hexagonal PdTe, under biaxial strain of -2.4% in the (10$\bar{1}$0) plane by PBEsol+DMFT => Sommerfeld constant 2.296 mJ/(mol K²) [observed: PdTe (P63/mmc): Sommerfeld coefficient 6.3 mJ/(mol K²) (below 10 K, from the heat capacity, on a polycrystal)]
In$_{4}$GaSn$_{4}$ [P2/m] by r²SCAN => E$_{hull}$ 83 meV per atom, atomization energy per atom 2.75 eV per atom, total density of states (TDOS) at E$_{F}$ 0.51 per eV per atom, band-structure Sommerfeld coefficient γ$_{band}$ 10.71 mJ/(mol K²), mass per unit volume 7.09 g cm⁻³, energy of formation including the spin-orbit interaction 0.081 eV per atom